Formula, Space group, System, Method, Remark, Result, observed
ordered GeTe0.25Se0.75, "Pmn2_1, orthorhombic", -, r²SCAN+rVV10, -, density 5.62 g/cm³; energy above competing phases 69 meV/atom; cohesive energy 3.49 eV/atom, -
VIr4Pd3, "I4/mmm, tetragonal", -, HSEsol, -, theoretical band gap 0.0 eV, -
Ag5BiTe4, Pmmn, -, DFT-HSE06, -, theoretical least direct gap 0.66 eV; theoretical band gap with spin-orbit coupling 0.35 eV; theoretical least direct gap with spin-orbit coupling 0.63 eV, -
Yb2Au3In5, "Cmc2_1, orthorhombic", -, DFT-r2SCAN, -, plasma frequency 3.33 eV; rms Fermi velocity 3.98 ×10⁵ m/s; resistivity times mean free path 19.2 ×10⁻¹⁶ Ω m²; lowest plasma frequency 2.19 eV; highest plasma frequency 4.35 eV; resistivity times mean free path along best axis 12.1 ×10⁻¹⁶ Ω m², -
orthorhombic InGaN2(010) [wurtzite (10-10)]/monoclinic ScAl3N4(010) [wurtzite (11-20)] heterointerface, -, -, r²SCAN+rVV10 with HSE06 band edges, -, valence offset (film less substrate) 0.421 eV; conduction offset (film less substrate) -3.02 eV, -
CsCeZnS3, "Cmcm, orthorhombic", -, r²SCAN+rVV10, -, net magnetic moment 0.0 μB per atom, -
La3Ni7Si4, "C2/m, monoclinic", -, DFT-r2SCAN, -, absorption of a small sphere in water (400 to 700 nm) 19 μm²/μm³; absorption of a small sphere in water (700 to 1350 nm) 5.2 μm²/μm³, -
KCsMg2As2, P4mm, -, PET-OMAD-S (machine-learned potential), -, shear modulus (Hill average) 14.61 GPa; Young's modulus (Hill average) 35.59 GPa; elastic constant C11 57.49 GPa; elastic constant C12 6.66 GPa; elastic constant C13 11.82 GPa; elastic constant C33 25.04 GPa, -
Rb8Au3OBr3, "R-3m, rhombohedral", -, r²SCAN+rVV10, -, volume 41 Å³ per atom, -
rhombohedral YOF(0001) with an oP10-CrB4(100) overlayer, -, -, r²SCAN+rVV10, this method failed a lab check: work of separation, work of separation 0.97 J/m², -
Ni5SbTe2, "I4/mmm, tetragonal", 121Sb Mössbauer effect, r²SCAN+rVV10, -, isomer shift against InSb (Sb) 3.43 mm/s; quadrupole coupling (Sb) 1.28 mm/s; field gradient Vzz (Sb) -2.92 ×10²¹ V/m²; field gradient's asymmetry (Sb) 0.00, -
La3RuBi, "P6_3/mmc, hexagonal", -, r²SCAN+rVV10, -, elastic constant (C11) 64.5 GPa; elastic constant (C12) 31.9 GPa; elastic constant (C13) 26.7 GPa; elastic constant (C33) 105 GPa; elastic constant (C44) 19.7 GPa, -
Hf6Bi2As, "P-62m, hexagonal", -, PET-OMat-S (machine-learned potential), -, elastic constant C44 59.64 GPa; Poisson's ratio (Hill average) 0.380; longitudinal speed of sound in a polycrystal 3.290 km/s; transverse speed of sound in a polycrystal 1.447 km/s; elastic Debye temperature 173.5 K, -
ordered K0.5Na2.5Bi, "P3m1, trigonal", -, r²SCAN+rVV10, -, mean Bader charge (K) 0.69 e; mean Bader charge (Na) 0.77 e; mean Bader charge (Bi) -2.26 e, -
Ta2CrPt9, "P4/mmm, tetragonal", -, DFT-r2SCAN, -, shear modulus 109 GPa; Young's modulus 287 GPa; Poisson ratio 0.31; density 19.4 g/cm³; hydrostatic bulk modulus 255 GPa; universal anisotropy index 0.30, -
TiMoGeC3, "P3m1, trigonal", under biaxial strain of -0.8% in the (0001) plane, DFT-r2SCAN, -, volume 13 Å³ per atom, -
2H-WTe2, -, "W interstitial, optimal growth conditions for forming the defect", r²SCAN+rVV10 with HSE06 band edges, -, formation energy with Fermi level in mid gap 2.98 eV, -
PdZrF6, "R-3, rhombohedral", at a pressure of 4.5 GPa, DFT-r2SCAN, -, change in volume -12.96 %, -
Li2UCl6, "P-31m, trigonal", -, r²SCAN+U, -, energy above hull 10 meV/atom; density 3.62 g/cm³, -
HfZr2IrAu2In3, "Amm2, orthorhombic", -, DFT-r2SCAN, -, wavelength (dip in reflectance) 410 nm; reflectance (dip in reflectance) 42 %, -
B-Ta2O5, -, "Cr-for-Ta substitution, optimal growth conditions for forming the defect", r²SCAN with HSE06 band edges, -, formation energy with Fermi level at valence band top (charge +1) 0.05 eV; formation energy with Fermi level at valence band top (charge 0) 1.64 eV; formation energy with Fermi level at valence band top (charge -1) 3.68 eV; formation energy with Fermi level at valence band top (charge -2) 5.94 eV, -
Mg2Pt5Sb, "Pbam, orthorhombic", -, DFT-r2SCAN, -, mean Bader basin volume (Mg) 5.0 Å³; mean Bader basin volume (Pt) 20.1 Å³; mean Bader basin volume (Sb) 16.9 Å³, -
monoclinic As2Te3, -, -, DFT-PBE, -, bulk modulus 14 GPa, "bulk modulus 24 GPa (powder, high-pressure X-ray diffraction)"
RbK2MnS4, I-42m, -, r²SCAN+rVV10 shifted to the HSE06 gap, -, theoretical onset above band gap 0.13 eV; onset of direct absorption at 10 per μm 2.15 eV; direct absorption at 589 nm 4.2 per μm; efficiency of an ideal solar cell 0.5 μm thick by direct absorption 19.7 %, -
Al5PAs3Sb, Imm2, -, GFN1-xTB (tight binding), -, lowest optical phonon at the zone centre (negative if imaginary) -29.26 cm⁻¹, -
Y2Ru3Ga4, Fmmm, -, DFT-r2SCAN, -, nearest neighbours (Ru–Ga) 2.59 Å; nearest neighbours (Y–Ga) 3.11 Å, -
Tm2Ti2O7, "Fd-3m, cubic", "F-for-O substitution, 48f (0.42, 0.12, 0.12), growth conditions giving the lowest defect formation energy", r²SCAN with HSE06 band edges, further charges may be stable, formation energy with Fermi level at valence band top (charge +1) -2.98 eV, -
LaMnAsO6, "P312, trigonal", -, MS0, -, formation energy -2.4 eV per atom, -
CoPt3, "Pmmm, orthorhombic", -, DFT-r2SCAN, -, plasma frequency 6.12 eV; rms Fermi velocity 4.91 ×10⁵ m/s; resistivity times mean free path 7.45 ×10⁻¹⁶ Ω m²; lowest plasma frequency 5.00 eV; highest plasma frequency 7.22 eV; resistivity times mean free path along best axis 5.52 ×10⁻¹⁶ Ω m², -
Ca2MgBi2, "Cmc2_1, orthorhombic", -, HSE06 with spin–orbit coupling, -, "undoped Seebeck coefficient (c, 300 K) 374 μV/K; undoped Seebeck coefficient (c, 600 K) 224 μV/K; undoped Seebeck coefficient (c, 900 K) 166 μV/K", -
V2Ga5, "P4/mbm, tetragonal", -, DFT-r2SCAN, -, largest atomic moment 1.74 μB; magnetisation 0.00 T; size of the spin polarisation at Fermi level 0.00 %; lead of parallel spins over the best other order -125 meV per magnetic atom, -
Tb2Ni2In, "P4/mbm, tetragonal", -, DFT-r2SCAN, -, width of hyperbolic range 0.00 eV; mean interband ε2 from 800 to 2500 nm 43, -